Calculated properties

| Crystal | Space group | System | Functional | Remark | Result | observed |
|---|---|---|---|---|---|---|
| NiO₃Y | Pnma | - | r2SCAN+U | - | relative change in magnetic moment per unit volumetric strain, (dM/M)/(dV/V) 1.19; bulk modulus B 185 GPa | - |
| Os₃Tc | P6₃/mmc | - | r²SCAN | - | density 19.78 g/cm³; signed distance to the hull of all other phases (positive above) -14 meV/atom; cohesive energy (E_coh) 7.67 eV/atom; Fermi-level density of states 0.64 per eV per atom | - |
| Sn2GeAs2 | R-3m | - | optB86b-vdW | - | calculated energy band gap 0.00 eV | - |
| Ba₂Ga₆O₁₁ | Pnnm | F substitutional on O (FO), lattice site 8h, frac. coords 0.18 0.55 0.16, in the growth limit where the defect forms most readily | r2SCAN with HSE06 band edges | - | formation energy (charge +1, Fermi level at VBM) -2.25 eV; formation energy (charge -1, Fermi level at VBM) 6.04 eV | - |
| hcp Cu | P63/mmc | - | r²SCAN | - | rigidity modulus 55.0 GPa; E-modulus 148 GPa; ν 0.35; density 9.22 g/cm³; bulk modulus B 163 GPa; universal anisotropy index (5G_V/GR + KV/KR − 6) 0.38 | Cu (Fm-3m): Young's modulus 125 GPa (annealed), Poisson's ratio 0.35 (298 K), bulk modulus 140 GPa (cold-drawn); Cu (fcc, Fm-3m): shear modulus 48.3 GPa; Cu (phase not stated): density 9 g/cm³ (20 K) |
| Sr5YTe6 | C2/m | - | r2SCAN+rVV10 | - | elastic modulus c44 36.2 GPa; elastic modulus c55 36.0 GPa; elastic modulus c66 26.5 GPa; elastic modulus c15 -13.4 GPa; elastic modulus c25 13.9 GPa; elastic modulus c35 0.1 GPa | - |
| Li₈O₆Pt | R3̄ | (21̄1̄3) surface plane, terminated by Li over Li, Li and O, from the bulk band edges | r²SCAN | - | surface ionization energy 4.09 eV | - |
| Fd3̄m HfMo₂(110)/F4̄3m TiPtSn(110) interface | - | - | r2SCAN+rVV10 | - | minimum distance across the interface d_min 2.61 angstrom; interface dipole Δ -0.42 eV | - |
| F4̄3m GaSb(111)A/R3̄m Ca₂PI(0001) heterostructure | - | - | r2SCAN+rVV10 with HSE06 band edges | - | valence band discontinuity ΔEv (positive if higher in the film) 0.583 eV; conduction band discontinuity ΔEc (positive if higher in the film) -1.13 eV | - |
| FeMn₂MoO₆ | P1 | - | r2SCAN+U shifted to the HSE06 gap | - | refractive index n at 55° from [010] (λ = 589 nm) 2.53; principal refractive index at 589 nm (axis inclined 31° to c) 2.61; 589 nm refractive index along an indicatrix axis inclined at 19° to a 3.08 | - |
| Na₂O₆SiTe | R3 | - | r²SCAN | - | density 4.35 g/cm³; signed distance to the hull of all other phases (positive above) 24 meV/atom; cohesive energy (E_coh) 4.59 eV/atom | - |
| 12R-F₆FeLiRb₂ | - | - | r2SCAN with spin–orbit coupling | - | magnetocrystalline anisotropy constant -0.057 MJ/m³; E_MCA -0.050 meV per magnetic atom | - |
| I4̄2d MgSiAs₂(110) contacted by P6̄m2 WC(101̄1) | - | - | r2SCAN+rVV10 with HSE06 band edges | this method failed a lab check: a barrier's change between two metals on one substrate | φBn 0.96 eV; φBp 0.80 eV | - |
| GaSn₂Y | I4/mmm | - | r²SCAN | - | electronic DOS at the Fermi energy 0.30 per eV per atom | - |
| NaSmS2 | R-3m | - | r²SCAN | - | per-axis rms displacement of Na atoms from equilibrium at 0 K 0.073 angstrom; per-axis rms displacement of Sm atoms from equilibrium at 0 K 0.036 angstrom; per-axis rms displacement of S atoms from equilibrium at 0 K 0.052 angstrom | - |
| AgCdCuSe₄Si | I4̄ | - | r²SCAN | - | me* (∥ ab) 0.12 m_e; me*[001] 0.13 m_e | - |